First-principles data

According to HISS, CuNiTi4 (P4/mmm) has an electronic density of states near the Fermi level (within about 0.2 eV) of 0.460 states/eV per atom. According to r2SCAN-L, YS2 (Immm) has a directional harmonic mean hole mass ⟨1/mh*⟩⁻¹ of 0.542 m₀ and a median optical transition energy of 5.655 eV. According to r²SCAN, PbSrGeO4 (P212121) (remark: signs depend on the cell's orientation) has an electronic contribution to the Pockels coefficient r63 of 0.40 pm/V, an electronic contribution to the Pockels coefficient r41 of 0.39 pm/V and an electronic contribution to the Pockels coefficient r52 of 0.40 pm/V. According to r²SCAN, Y6Sr13F43 (R3) has an in-plane (ab) hole effective mass of 18 m₀ and a hole effective mass along the c axis of 29 m₀. According to HSE, TaLa2N3 (C2/c) has a calculated band gap including spin-orbit coupling of 0.00 eV. At the r²SCAN level, MoSrON2 (P1) shows a Mo–N nearest-neighbor distance of 1.74 angstrom, a Mo–O nearest-neighbor distance of 1.91 angstrom and a Sr–O nearest-neighbor distance of 2.50 angstrom. At the r2SCAN+rVV10 level, delta-cesium tin iodide shows an a-axis length of 10.393 angstrom, a unit-cell parameter b of 4.711 angstrom and a cell length c of 17.707 angstrom. As measured, it has a = 10.35, b = 4.763, c = 17.684 Å (300 K, diffraction, on the paper's own axes). At the PBE0 level, a Ti–Mg defect pair (TiAl–MgAl) in sapphire (aluminum oxide) shows a complex binding energy (positive if bound) for Mg_Al[0] + Ti_Al[+1] ⇌ (Mg_Al–Ti_Al)[+1] of 0.20 eV, a complex binding energy (positive if bound) for Mg_Al[-1] + Ti_Al[+1] ⇌ (Mg_Al–Ti_Al)[0] of 0.57 eV, a complex binding energy (positive if bound) for Mg_Al[-1] + Ti_Al[0] ⇌ (Mg_Al–Ti_Al)[-1] of 0.10 eV and a complex binding energy (positive if bound) for Mg_Al[-1] + Ti_Al[-1] ⇌ (Mg_Al–Ti_Al)[-2] of -0.46 eV.